DFT results

| crystal | symmetry | experiment | theory | optical dielectric constant | ionic dielectric constant | n | optical anisotropy Δn | reflectivity below the band gap | electronic polarisability [Å³ per formula unit] |
|---|---|---|---|---|---|---|---|---|---|
| NaInSi2O6 | C2/c | refractive index = 1.693 (at 589 nm, petrographic microscope) | r2SCAN | 2.87 | 4.45 | 1.69 | 0.005 | 0.066 | 10.7 |
| Sm2NiMnO6 (samarium nickel manganese oxide) | P21/c | - | r²SCAN+U and HSE06 | 5.48 | 11.5 | 2.34 | 0.037 | 0.161 | 16.0 |